First-principles data

formula; space group; system; observed; method; remark; result
NiAl₃; P4₂/n; -; -; r²SCAN; -; "zz component of the Ni electric-field-gradient tensor in its principal axis system -1.03 ×10²¹ V/m²; EFG asymmetry parameter η at the Ni site 0.88; abs(C_Q) for Ni 4.03 MHz; highest pure quadrupole resonance frequency of nickel 2.26 MHz"
NiZrO₃; R3̄; lattice fixed to that of NiTiO₃; -; PBEsol+DMFT; -; "largest local d moment surviving at long times in the paramagnet 1.827 μB; largest instantaneous d-electron local moment 1.878 μB"
Nb(AsF₆)F₄; P1̄; -; -; HSE06; -; "ion-clamped dielectric constant 2.05; optical index n 1.43; birefringence 0.023; below-bandgap Fresnel reflectance 0.031; α_e 10.2 Å³ per formula unit"
NiIr₃Ga₄; I4/mmm; -; -; r²SCAN; -; "reflectance at 450 nm 42 %; reflectance at 550 nm 52 %; reflectance at 633 nm 57 %; reflectance at 650 nm 57 %"
KNdMnWO₆; P2₁; -; -; r2SCAN+U; 4f moments left out; net magnetization 0.00 μB/atom
BiReO₄(OH)₂; P1; -; -; r²SCAN; -; atomic volume 11.8 Å3/atom
Sc₅Mn; C2/m; -; -; r²SCAN; -; "C11 101 GPa; C12 34.3 GPa; C13 35.2 GPa; C22 89.6 GPa; C23 45.2 GPa; C33 94.7 GPa"
C₁₄H₁₉BO₄; P2₁; -; -; r2SCAN+rVV10 shifted to the HSE06 gap; -; "refractive index in the long-wavelength limit 1.65; ion-clamped dielectric constant 2.73; index of refraction at 589 nm 1.68; birefringence Δn at long wavelengths 0.142; birefringence Δn at 589 nm 0.157; Abbe number V_d 31"
PbHo2S4; Pnma; -; -; r²SCAN; -; ΔE_f -1.91 eV/atom
Ba₂OsH₆; Fm3̄m; n-type conduction; -; HSE06+SOC; -; "S (300 K, doping 1e+18 cm⁻³) -713 μV/K; S (300 K, doping 1e+19 cm⁻³) -515 μV/K; S (300 K, doping 1e+20 cm⁻³) -316 μV/K; S (300 K, doping 1e+21 cm⁻³) -118 μV/K"
ZrO₂ glass; -; Pd dopant on a Zr site (Pd(Zr)), arithmetic mean over sites; -; HSE06; "this method missed its lab check; a learned potential made the glass"; "vertical charge transition level above the VBM, charge -1 to -2 3.45 eV; vertical transition level (-1 → -2), depth below the conduction band minimum 1.76 eV; vertical charge transition level above the VBM, charge -2 to -1 0.76 eV; vertical transition level (-2 → -1), depth below the conduction band minimum 4.45 eV; vertical charge transition level above the VBM, charge -3 to -2 2.13 eV; vertical transition level (-3 → -2), depth below the conduction band minimum 3.08 eV"
CuBC4N4; P-43m; Mo substituting for Cu, 1 in 4; -; PBEsol+DMFT; -; "largest local d moment surviving at long times in the paramagnet 0.547 μB; largest instantaneous d-electron local moment 1.502 μB"
C₁₄H₁₀N₆; P1̄; -; -; r2SCAN+rVV10; -; "B/G 2.64; speed of sound (longitudinal) 3.75 km/s; transverse speed of sound 1.88 km/s; average sound velocity 2.11 km/s; θ_D 294 K; lower limit of lattice thermal conductivity 0.92 W/m-K"
La₄Bi₂AsP; P2/m; -; -; HSE06; -; calculated E_g (with SOC) 0.00 eV
Ti₂Ta; P1̄; -; -; r²SCAN; -; "saturation magnetisation μ_0M_s 0.013 T; electron spin polarisation at ε_F 7 %"
SnSe₂(211) slab; I4/mcm; -; SnSe2 (1T (CdI2-type), P-3m1): work function = 5.35 eV (film, (001) face, UPS); r2SCAN+rVV10; -; WF 5.17 eV